Calculated properties

According to r²SCAN, Ni3Rh2Pt6 in P-1 has a cell volume per atom of 14.0 Å3/atom.
As measured, ThTi2O6 (C2/c) has a volume of 12.07 Å³/atom (diffraction). According to r²SCAN, ThTi2O6 in C2/c has a cell volume per atom of 12.2 Å3/atom.
At the rev-vdW-DF2 level, LaZrAs2 in R-3m shows a cell volume per atom of 24.4 Å3/atom.
At the HSE06 level, Zr4PtIn2Ga in I4/mmm shows a cell volume per atom of 20.1 Å3/atom.
According to r²SCAN, CuAlTeSe in Cc has a cell volume per atom of 24.4 Å3/atom.
At the HSE06+D3 level, SbOBr (antimony oxybromide) in P4/nmm ((001) in-plane biaxial strain of +1.5%) shows a cell volume per atom of 20.5 Å3/atom.
At the PBEsol level, K2SnH6 in P-3m1 shows a cell volume per atom of 13.8 Å3/atom.
At the SevenNet-0 (machine-learned potential) level, Fe2Ni3Cu in P4/mmm ((110) in-plane biaxial strain of -0.75%) shows a cell volume per atom of 11.4 Å3/atom.
At the r²SCAN+rVV10 level, Sr3Sn2As4 in P21/c shows a cell volume per atom of 29.5 Å3/atom.
According to PBEsol, SrLi2SiTe4 in I222 has a cell volume per atom of 29.0 Å3/atom.
According to r²SCANh, ordered Na1.5Li0.5Mo3Se4 in P-1 has a cell volume per atom of 20.1 Å3/atom.
According to r²SCAN, K4AmNb5O15 in C2/m has a cell volume per atom of 12.8 Å3/atom.
At the r²SCAN level, TiMn6Al5 in Immm shows a cell volume per atom of 14.2 Å3/atom.
At the r²SCAN level, ordered Ba0.5Sr0.5Ni2Ge in P-6m2 shows a cell volume per atom of 19.8 Å3/atom.
At the r²SCAN level, La2PdCu3Sb4 in P-4m2 shows a cell volume per atom of 22.2 Å3/atom.
At the r²SCAN+U level, Ba2LaWO6 in C2/m shows a cell volume per atom of 16.1 Å3/atom.
In the lab, unstrained BiTe (Fm-3m) shows a volume of 33.85 Å³/atom (diffraction). At the r²SCAN+D3(BJ) level, BiTe (bismuth monotelluride) in Fm-3m ((001) in-plane biaxial strain of -1.5%) shows a cell volume per atom of 32.3 Å3/atom.
At the r²SCAN+U level, a substitutionally disordered alloy of NixZn1−xTiO3 (x = 0.25) in R-3 shows a cell volume per atom of 10.3 Å3/atom.
At the HSE06 level, PbSn4S2Te3 in I4/mmm shows a cell volume per atom of 30.0 Å3/atom.
According to r²SCAN+rVV10, KRh2Se4 in P2/m has a cell volume per atom of 25.1 Å3/atom.
According to r²SCAN, Zr4NiSi in P4/mcc has a cell volume per atom of 19.0 Å3/atom.
At the r²SCAN+rVV10 level, Pb2Bi2Se2S3 in P-3m1 shows a cell volume per atom of 27.2 Å3/atom.
When CuCrS2 (R3m) is measured, the volume is 16.35 Å³/atom (300 K, diffraction). According to r²SCAN, CuCrS2 (copper chromium disulfide) in R3m has a cell volume per atom of 16.3 Å3/atom.
According to PBEsol, La2AgSi3 in P-6m2 has a cell volume per atom of 21.9 Å3/atom.